| crystal | space group | method | remark | result | experiment |
|---|---|---|---|---|---|
| Na2TlPuI6 | R3 | r²SCAN+U | - | Js 0.14 T | - |
| paramontroseite VO2 | Pnma | r²SCAN+U | - | Js 0.36 T; P(EF) 100 % | - |
| CoTaTi2 | P4/mmm, #123 | r2SCAN | - | Js 0.14 T; P(EF) -10 % | - |
| GaFe2Ba3O9 | P-3m1, #164 | r²SCAN+U | - | Js 0.44 T; P(EF) 40 % | - |
| FeY6I10 | P-1, #2 | r²SCAN+rVV10 | - | Js 0.038 T | - |
| Co2Ca3O6 | R-3c, #167 | r2SCAN | the magnetic order is undecided | Js 0.38 T; energetic preference for ferromagnetism over the lowest-lying alternative ordering 0.0 meV per magnetic atom | saturation moment per atom 0.4182 μB (single crystal, 10 K, SQUID magnetometry) |
| TiKS2 | R3m, #160 | r2SCAN | - | Js 0.14 T; P(EF) 100 % | - |
| Mo2TaTi2 | R-3m, #166 | r2SCAN | - | Js 0.035 T; P(EF) -3 % | - |
| Np3LaK4Te8 | R-3m, #166 | r²SCAN+rVV10 | - | Js 0.23 T | - |
| Ni9GaGe2 | P4/mmm | r2SCAN | - | Js 0.13 T; P(EF) -76 % | - |
| Rh4TiLa2Sb3 | P-4m2, #115 | r2SCAN | - | Js 0.10 T; P(EF) 30 % | - |
| CaNi3 | R-3m | r2SCAN | - | Js 0.22 T; P(EF) -53 % | - |
| NpRb3F7 | Cm, #8 | r²SCAN+U | - | Js 0.15 T | - |
| ordered PuBr0.5Cl1.5 | C2/m, #12 | r²SCAN+rVV10 | - | Js 0.79 T | - |
| Cu6AmO8Cl | Fm-3m | r2SCAN | - | Js 0.35 T; P(EF) 91 % | - |
| CeSb3S6 | P2_1/m, #11 | r²SCAN+rVV10 | - | Js 0.046 T | - |